Computed values

We ran Stillinger-Weber (force field) on CdZn₂S₃ (Cc) (pressure: 4 GPa) and found that its atomic volume is 20 Å³ per atom.
We ran r2SCAN on Tl₂Hg₂RhO₆ (C2/m) and found that its atomic volume is 16 Å³ per atom.
We ran rVV10 on ordered NbHfS₃.₅Te₀.₅ (Pm) and found that its atomic volume is 22 Å³ per atom.
In experiments on ThB2O5 (C2/c), the volume is 12.59 Å³/atom (diffraction). We ran HSE06 on ThB₂O₅ (Pnc2) and found that its atomic volume is 9 Å³ per atom.
When C₁₄H₁₁NO₂ (P-1) is calculated with r2SCAN+rVV10, the atomic volume is 9 Å³ per atom.
When RbK₂Cu₂F₇ (I4/mmm) is calculated with r2SCAN+U, the atomic volume is 15 Å³ per atom.
We ran r2SCAN on SrZn₂As₂ (P-3m1) and found that its atomic volume is 22 Å³ per atom.
When Ti₃GaC (Cmcm) (uniaxial [001] strain of -0.8%) is calculated with r2SCAN+SOC, the atomic volume is 14 Å³ per atom.
When InSbTe₃ (Cmc2₁) is calculated with r2SCAN+D3(BJ), the atomic volume is 33 Å³ per atom.
When Cr₇Te₈ (C2/m) is calculated with r2SCAN, the atomic volume is 24 Å³ per atom.
We ran PBEsol on NaTlRuF₆ (F-43m) and found that its atomic volume is 16 Å³ per atom.
When WTaMoRu (P4mm) is calculated with MS0, the atomic volume is 16 Å³ per atom.